DFT results

We ran r2SCAN+D4 on BiCl3 (Pnma) (window: 120 400) and found that its dominant Raman peak position (120–400 cm⁻¹ window) is 242 1/cm, its Raman efficiency of the most intense line between 120 and 400 cm⁻¹ is 1637.2 10⁻⁹ per cm and steradian, its total Raman dS/dΩ (non-LO modes, 120–400 cm⁻¹) is 3840.5 10⁻⁹ per cm and steradian, its Raman area ratio A_peak/A_total (strongest peak within 120–400 cm⁻¹ over full spectrum) is 36 % and its highest Γ-point phonon frequency without LO–TO splitting is 308 1/cm.
When Hf2Zr2CN3 (R-3m) (wavelength: 800, thickness: 10) is calculated with DFT (PBEsol), the minimum principal-axis plasma energy ħω_p,min is 5.88 eV, the principal plasma energy ratio ħω_p,mid/ħω_p,max is 1, the 800 nm reflectivity is 93 %, the negative of the ratio of the real to the imaginary part of the permittivity at 800 nm is 5.46, the CIE 1976 lightness (L*) is 82 and the CIELAB a* is 8.
We ran r2SCAN+U on Cs2LiCoF6 (P-3m1) and found that its mass per unit volume is 4.50 g/cm3 and its decomposition energy (negative if stable) is -1 meV atom⁻¹.
When CuAl (Cmcm) is calculated with r2SCAN meta-GGA, the net magnetization is 0.00 Bohr magnetons per atom.
When Nb (Im-3m) at ambient pressure is measured, the volume is 18.07 Å³/atom (diffraction). When Nb (P = 15 GPa) is calculated with DFT-LDA, the V/N is 16.2 Å³ per atom.
When hexagonal Ti5Si3 is calculated with r2SCAN, from the Fermi surface, the ⟨ħω_p⟩ is 2.58 eV.
We ran r2SCAN+rVV10 on LaPtSi (P4/nmm) and found that its net magnetization is 0.00 Bohr magnetons per atom.
We ran r2SCAN meta-GGA on YAl2SbS6 (Pm) and found that its r2SCAN high-frequency relative permittivity is 5.92.
Measurements on MoC (NaCl type, Fm-3m) find a band gap of 0 eV (a metal, no gap). We ran WC+SOC on MoC (F-43m) and found that its computed Eg is 0.00 eV.
We ran r2SCAN meta-GGA on Sr3Pt (Cmcm) and found that its ΔEf is -0.54 eV atom⁻¹.
When CdTaS2 (P63/mmc) is calculated with r2SCAN, for the best-conducting or the mean polarisation, the lowest plasmon energy for the most conductive or the average polarisation is 1.66 eV.
We ran PET-OMat-S (machine-learned potential) on hcp Cd (-0.8% uniaxial deformation along [0001]) (remark: doubtful: it relaxed to a cell whose proportions differ from the given one's by over 8%) and found that its energy relative to the unstrained structure is 0.057 meV atom⁻¹ and its uniaxial normal stress (compression negative) is -0.118 GPa.
When LiTh3AsO5 (P4/nmm) is calculated with r2SCAN meta-GGA, the mass per unit volume is 8.99 g/cm3, the decomposition energy (negative if stable) is 1 meV atom⁻¹ and the energy of cohesion is 7.11 eV atom⁻¹.
When InI (Cmcm) is calculated with GW (G0W0 from LDA), the computed Eg is 2.02 eV.
When RbY3Zn4Te2 (R3m) is calculated with r2SCAN, from the Fermi surface, the ⟨ħω_p⟩ is 2.18 eV.
When TaOF3 (Cmcm) is calculated with HSE06 hybrid DFT (remark: without LO-TO splitting), the highest Γ-point phonon frequency is 752 1/cm.
When LiAuSn (P63/mmc) is calculated with r2SCAN with the coupling to phonons, the electronic specific heat coefficient γ calculated with r2SCAN is 3.10 mJ/(mol K²).
We ran r2SCAN meta-GGA on TlNbWO6 (Ima2) (remark: without LO-TO splitting) and found that its highest Γ-point phonon frequency is 975 1/cm.
In experiments on GeTe (Fm-3m) at ambient pressure, the volume is 27.27 Å³/atom (diffraction). We ran DFT (PBEsol) on α-GeTe (P = 1.5 GPa) and found that its V/N is 25.4 Å³ per atom.
When RbIn (Fd-3m) is calculated with PET-OMat-S (machine-learned potential), the ΔEf is 0.01 eV atom⁻¹.
When Lu3O3(BO3) (Cmc21) is calculated with DFT (PBE), the ΔEf is -3.18 eV atom⁻¹.
We ran r2SCAN0 on NaAcF4 (P3) and found that its V/N is 14.8 Å³ per atom.
We ran DFT (PBEsol) on fluorite-type LuH2 (Fm-3m) and found that its lowest zone-centre optic mode frequency (negative when imaginary) is 997.0 1/cm, its electron-phonon mass enhancement parameter λ is 0.271 and its electronic mean free path ℓ at room temperature is 11.77 nm.
When a sheet of PdNb2S3Se3 (Cm) (1 layer) is calculated with PBE+D3(BJ), the cleavage energy is 0.53 J/m^2.